DFT results

Q: What does PBEsol give for rock-salt ZrC (Fm-3m) (at 8 GPa)?
A: The mean coefficient of linear thermal expansion at T = 300 K is 4.511 10⁻⁶/K, the Grüneisen γ(300 K) is 1.467, the heat capacity at constant pressure (300 K) is 37.00 J/(mol K) and the standard entropy at 298.15 K is 31.28 J/(mol K).
Experimentally, ZrC (Fm-3m) at ambient pressure has a heat capacity of 37.9 J/(mol K) (298 K) and a standard entropy of 7.96 cal/(mol K) (single crystal, 298.15 K). Experimentally, ZrC (fcc, Fm-3m) at ambient pressure has a linear thermal expansion coefficient of 6.7 10⁻⁶/K.

Task: estimate the PET-OMAD-S (machine-learned potential) result for B1 LiF.
Answer: mean coefficient of linear thermal expansion at T = 300 K 33.54 10⁻⁶/K, Grüneisen γ(300 K) 1.896, heat capacity at constant pressure (300 K) 42.96 J/(mol K) and standard entropy at 298.15 K 35.86 J/(mol K)
In experiments on it, the linear thermal expansion coefficient is 32.9 10⁻⁶/K (283 K), the Grüneisen parameter is 1.6 (rock salt, single crystal, 300 K, from expansion, bulk modulus and heat capacity), the heat capacity is 10.04 cal/(mol K) (298 K) and the standard entropy is 35.65 J/(mol K) (298.15 K).